Computed values

With PBEsol+DMFT at 600 K, we obtain for MgV₂S₃ (R3̄c) a magnetic ions' share of the states at the poorer edge of the gap by DMFT, taken as 0 if there is no gap or a wide band sets it of 86 %.

Calculations on the W_Hf–Ba_Hf complex in monoclinic HfO₂ with HSE (remark: the host may rearrange around Ba_Hf–W_Hf(+2); the host may rearrange around Ba_Hf–W_Hf(+3)) yield a transition level above valence band (+3/+2) of 0.33 eV and a transition level below conduction band (+3/+2) of 5.36 eV.

Calculations on the As_Zn defect in leiteite (ZnAs₂O₄) with r²SCAN+rVV10 with HSE06 band edges (remark: further charges may be stable) yield a zero phonon line (hole capture at charge 0) of 3.01 eV, a relaxation energy (hole capture at charge 0) of 1.63 eV, a mean phonon energy (hole capture at charge 0) of 39 meV, a lower bound on the Huang Rhys factor (hole capture at charge 0) of 42.2, a classical barrier to nonradiative capture (hole capture at charge 0) of 0.29 eV and an emission peak if radiative (hole capture at charge 0) of 1.38 eV.

Calculations on Sr₃BiFe₂O₉ (P3̄m1) with r²SCAN+U yield a mean Bader charge (Sr) of 1.64 e, a mean Bader charge (Bi) of 2.60 e, a mean Bader charge (Fe) of 1.97 e and a mean Bader charge (O) of -1.27 e.

With r²SCAN+rVV10, we obtain for PtRh₃Te₈ (C2/m) a mean Bader basin volume (Pt) of 20.8 Å³, a mean Bader basin volume (Rh) of 17.8 Å³ and a mean Bader basin volume (Te) of 27.1 Å³.

Calculations on Sc₂InN₃ (Pmmm) with PBEsol+SOC (remark: doubtful: it includes the strain energy of another functional's geometry) yield a formation energy of -1.27 eV per atom.

Calculations on SrTiO₃(110) [Pm3̄m]/Ca₃GeO(121) [Imma] with r²SCAN+rVV10 yield a work of separation of 1.09 J/m² and a shortest distance across of 2.28 Å.

Calculations on YOBr (R3̄m) with r²SCAN+rVV10 yield a calculated least direct gap of 4.61 eV.

Calculations on CaLaAuZn (F4̄3m) with r²SCAN yield a shear modulus of 23.0 GPa, a Young's modulus of 60.8 GPa, a Poisson ratio of 0.32, a density of 7.26 g/cm³, a hydrostatic bulk modulus of 56.3 GPa and a universal anisotropy index of 0.02.

With r²SCAN, we obtain for La₂PtCu₃ (Pmm2) a nearest neighbours (Cu–Cu) of 2.43 Å, a nearest neighbours (Pt–Cu) of 2.56 Å, a nearest neighbours (La–Cu) of 3.11 Å and a nearest neighbours (La–Pt) of 3.13 Å.

Calculations on BaPt2GaGe (P4/nmm) with r²SCAN yield a states at the Fermi level per eV per atom of its element (Ba 5d) of 0.58, a states at the Fermi level per eV per atom of its element (Pt 5d) of 0.36, a states at the Fermi level per eV per atom of its element (Ga 4s) of 0.053, a states at the Fermi level per eV per atom of its element (Ga 4p) of 0.83, a states at the Fermi level per eV per atom of its element (Ge 4s) of 0.065 and a states at the Fermi level per eV per atom of its element (Ge 4p) of 0.56.

Calculations on the Fe_Rh defect in Hf₂RuRh (Fm3̄m) (1 out of 8) with r²SCAN yield a lattice constant a of 6.474 Å, a mean distance from the doped site to its 8 nearest neighbours of 2.768 Å and a change in volume per atom of -0.414 %.

With PET-OMAD-S (machine-learned potential), we obtain for KNa2YCl6 (R3) a lowest optical phonon at the zone centre (negative if imaginary) of 61.27 cm⁻¹.

Calculations on C₁₆H₄F₁₀N₄ (P1̄) (at a pressure of 4 GPa) with rVV10 yield a volume of 9.2 Å³ per atom. Experimentally, C16H4F10N4 (P-1) at ambient pressure has a volume of 10.82 Å³/atom (100 K, diffraction).

Calculations on the Ti_Y defect in orthorhombic Y₂TiO₅ (4c position, (x, y, z) = (0.14, 0.25, 0.56), growth chemical potentials minimizing the defect's E_form) with r²SCAN with HSE06 band edges yield a formation energy with Fermi level at valence band top (charge +2) of -2.87 eV, a formation energy with Fermi level at valence band top (charge +1) of -2.28 eV, a formation energy with Fermi level at valence band top (charge 0) of 1.47 eV and a formation energy with Fermi level at valence band top (charge -1) of 6.59 eV.

Calculations on CuAl₇ (Pmmm) with PET-OMAD-S (machine-learned potential) yield a volume of 15.4 Å³ per atom.

Calculations on Y₂NiP₂ (P6₃/mmc) with r²SCAN yield a bulk modulus of 114 GPa.

With r²SCAN, we obtain for nickel-platinum-boron glass (61 at.% Ni, 22 at.% Pt and 17 at.% B) (remark: a learned potential made the glass) a density of 12.2 g/cm³.

With HSE, we obtain for MnBr2·2H2O (C2/m) a calculated least direct gap of 5.00 eV.

With r²SCAN with spin–orbit coupling, we obtain for conduction-band electrons in Ag₃InAl₂Se₆ (I4̄) a Seebeck coefficient at 300 K (doping 1e+18 per cm³) of -251 μV/K, a Seebeck coefficient at 300 K (doping 1e+19 per cm³) of -93 μV/K and a Seebeck coefficient at 300 K (doping 1e+20 per cm³) of -24 μV/K.

Calculations on Ag₂HgSiS₄ (Pmn2₁) (-4.5% biaxial strain in (001), no Poisson relaxation) with HSE yield a mean distance to the nearest neighbour of 2.231 Å, a shortest distance from Si to its first shell of neighbours of 2.094 Å and a longest distance from Si to its first shell of neighbours of 2.103 Å.

Calculations on Sc₂MgIn₃ (Cmmm) with r²SCAN (remark: metallic, and in good metals electrons carry most of the heat) yield a bulk over shear modulus of 1.72, a longitudinal sound speed of 4.52 km/s, a transverse sound speed of 2.59 km/s, a mean sound speed of 2.88 km/s, a Debye temperature of 305 K and a minimum lattice thermal conductivity of 0.68 W/(m K).

With r²SCAN+rVV10 with HSE06 band edges, we obtain for the Hᵢ defect in ordered MgTe₀.₂₅Se₀.₇₅ (R3m) (in the growth regime where the defect forms most readily) (remark: further charges may be stable) a formation energy with Fermi level in mid gap of 1.61 eV.

With TASK, we obtain for the Te_Br defect (site 2 of 2) in FeZrBr₆ (C2/m) (1 out of 24) (remark: doubtful: the run may have ended in a false, metastable or unconverged electronic or spin state) a largest spin moment on one atom of 3.790 μB.

Calculations on NdTiO3 (Pnma) with r²SCAN+U (remark: without LO-TO splitting) yield a highest zone-center phonon frequency of 649 cm⁻¹.

Calculations on RbZn₄As₃ (P4/mmm) with r²SCAN yield a field gradient Vzz (Rb) of -1.19 ×10²¹ V/m², a field gradient's asymmetry (Rb) of 0.00, a quadrupole coupling size (Rb) of 3.84 MHz, a highest NQR line (Rb) of 1.92 MHz, a field gradient Vzz (Zn) of -4.95 ×10²¹ V/m² and a field gradient's asymmetry (Zn) of 0.60.

With r²SCAN+rVV10 with HSE06 band edges, we obtain for O on Se's site in antifluorite Na2Se (Fm-3m) a unpaired electrons (charge +1) of 1 and a unpaired electrons (charge 0) of 0.00.

With r²SCAN with HSE06 band edges, we obtain for the Pb₃Ru/a-Al₂O₃ interface (remark: a learned potential made the glass; doubtful) a hole barrier of 4.25 eV.

Calculations on TiNi6Zn (P-6m2) with r²SCAN yield a volume of 11.2 Å³ per atom.

Calculations on CaF₂(111) [Fm3̄m]/HfSe₂(0001) [P3̄m1] with r²SCAN+rVV10 yield a work of separation of 0.30 J/m², a shortest distance across of 3.38 Å and an interface dipole of 0.26 eV.

With r²SCAN, we obtain for Pr₃Sn₅ (Cmcm) a colour CIELAB (L*) of 79, a colour CIELAB (a*) of 0.00, a colour CIELAB (b*) of 0.00 and a colour CIELAB (C*) of 0.00.

Calculations on C₁₅H₁₆N₂S (P1̄) with r²SCAN+rVV10 yield a volume of 9.4 Å³ per atom.